orthorhombic BaCl2 (Pnma): calculated and measured properties

Bulk modulus. Calculations give 37.33 GPa with PET-OMAD-S+D3(BJ) (machine-learned potential), 33 GPa with r2SCAN, 36 GPa with r2SCAN+rVV10, 43.41 GPa with LDA, 33.29 GPa with PBEsol and 32.09 GPa with PBE+D3(BJ). Experiment gives 47.2 GPa.

Heat capacity at 300 K. Calculations give 75.69 J/(K mol BaCl2) with PBEsol. Measurements give 75.1 J/(mol K) (heat capacity, 298.15 K) and 75.3 J/(mol K) (heat capacity, C23, 298 K).

Static dielectric constant. Calculations give 10.44 with PBEsol, 10.38 with PBE+D3(BJ), 8.9 with r2SCAN+rVV10 and 9.735 with r2SCAN. Experiment gives 11.44 (291 K, at 63 MHz, powder value converted to compact solid, high-frequency powder measurement).

Cohesive energy. Calculations give 4.52 eV/atom with diffusion Monte Carlo on cohesion (with LDA's fixed nodes), 4.49 eV/atom with r2SCAN and 4.65 eV/atom with r2SCAN+rVV10. Experiment gives 4.42 eV per atom (heats of formation) and 312.1 kcal/mol, or 4.511 eV per atom (298 K).

Volume. Calculations give 29 Å³/atom with PBE+D3(BJ), 29.33 Å³/atom with AM05, 29.46 Å³/atom with r2SCAN0, 29.45 Å³/atom with PET-OMat-S+D3(BJ) (machine-learned potential), 30.79 Å³/atom with SevenNet-0 (machine-learned potential), 29.64 Å³/atom with r2SCAN, 29.13 Å³/atom with r2SCAN+D3(BJ), 29.09 Å³/atom with PET-MAD-S 1.6+D3(BJ) (machine-learned potential), 27.23 Å³/atom with PET-OMAD-S+D3(BJ) (machine-learned potential), 30.44 Å³/atom with PBE, 28.38 Å³/atom with PBEsol, 27.04 Å³/atom with LDA, 30.8 Å³/atom with PET-OMat-S (machine-learned potential) and 28.4 Å³/atom with PET-OMAD-S (machine-learned potential). Measurements give 29.24 Å³/atom (diffraction).

Formation energy. Calculations give -3.018 eV/atom with r2SCAN0, -2.601 eV/atom with PBE, -2.972 eV/atom with PET-MAD-S 1.6 (machine-learned potential), -3.03 eV/atom with r2SCAN+rVV10, -2.844 eV/atom with optB86b-vdW, -2.797 eV/atom with PBE+D3(BJ), -2.654 eV/atom with SevenNet-0 (machine-learned potential), -2.883 eV/atom with PET-OMat-S+D3(BJ) (machine-learned potential), -2.948 eV/atom with r2SCAN, -2.746 eV/atom with PET-OMAD-S+D3(BJ) (machine-learned potential) and -2.634 eV/atom with PBEsol. In the lab it is -858.6 kJ/mol, or -2.966 eV/atom (formation enthalpy) and -860 kJ/mol, or -2.97 eV/atom (formation enthalpy, standard enthalpy, from Born-Haber cycle data).

Density. Calculations give 3.91 g/cm³ with r2SCAN0, 3.89 g/cm³ with r2SCAN, 3.975 g/cm³ with PBE+D3(BJ), 4.01 g/cm³ with optB86b-vdW, 3.787 g/cm³ with PBE, 4.053 g/cm³ with PBEsol and 3.99 g/cm³ with r2SCAN+rVV10. Measurements give 3.86 g/cm³ (orthorhombic, 298 K), 3.888 g/cm³ (orthorhombic C23) and 3.856 g/cm³ (listed as specific gravity).

Entropy at 300 K. Calculations give 124.8 J/(K mol BaCl2) with PBEsol. Measurements give 123.7 J/(mol K) (standard entropy, 298.15 K, evaluated compilation) and 123.68 J/(mol K) (standard entropy).